Computed values

* As3Ga5Te3 [Pmm2, #25]: HSE12s D(E) averaged from about 0.4 eV below to about 0.4 eV above EF 0.016 states/eV per atom
* Ca3Si4Zn4 [Immm, #71]: r²SCAN unscreened plasma energy of the conduction electrons 2.51 eV, minimum Drude plasma frequency over polarization directions 1.26 eV, lowest volume plasmon energy Ep 14.35 eV, solar absorptivity of the opaque material 48 %, fraction of daylight transmitted by a 10-nm-thick film 15 %, width of the photon-energy range with hyperbolic dispersion 0.26 eV
* CoSe3U [Pnma, #62]: r²SCAN DOS(EF) (with SOC) 0.32 per eV per atom
* FeO3Ti [Amm2, #38]: HSE06 mean atomic volume 11.8 Å³ per atom; vs experiment: FeO3Ti (R-3): volume = 10.53 Å³/atom (diffraction)
* Co2H9Li3 [P63/mmc, #194]: r2SCAN shifted to the HSE06 gap static index of refraction (electronic only) 1.99, electronic dielectric constant 3.96, refractive index at a wavelength of 589 nm 2.05, double refraction at long wavelengths 0.157, birefringence at 589 nm 0.166, Abbe number Vd 21
* A15 W, +2.4% biaxial strain in the (110) plane, other dimensions held: rMS-RPBEl D(E) averaged from about 0.2 eV below to about 0.2 eV above EF 0.317 states/eV per atom
* TeSe2 [P-1]: r²SCAN bulk elastic modulus 13 GPa
* C4FeTb2 [Ibam, #72]: r²SCAN orientation-averaged linear expansion coefficient α(300 K) 7.2 ppm/°C, mean αL (300–1000 K) 8.5 ppm/°C, mean linear CTE at 300 K (full QHA) 7.5 ppm/°C, thermodynamic Gruneisen parameter (300 K) 1.37, thermal pressure coefficient γV at 300 K 3.2 MPa/K, zero-point volume expansion 0.69 % of volume
* InSbSe [Cm, #8]: HSE06 with spin–orbit coupling thermoelectric power of the undoped crystal along its lowest-resistivity direction at 900 K -306 μV K⁻¹, thermopower S at 900 K (undoped, direction of second-highest electrical conductivity) -613 μV K⁻¹, S (undoped, third-best conducting axis, 900 K) -286 μV K⁻¹
* chalcopyrite AlCuSe2, neutral vacant selenium site, Se-rich: r²SCAN formation energy before relaxation 4.57 eV, change in net magnetisation 0.0 μ_B
* InGa7N8 [Cm], interstitial N: r2SCAN with HSE06 band edges number of unpaired spins in charge state +3 0.00, number of unpaired spins in charge state +2 1, number of unpaired spins in charge state 0 1, number of unpaired spins in charge state -1 0.00
* Al4S7Sr [Pmn21, #31], at 600 K: r²SCAN κL along a 0.58 W/m-K, b-axis lattice thermal conductivity 0.79 W/m-K, c-axis phonon thermal conductivity kph 0.81 W/m-K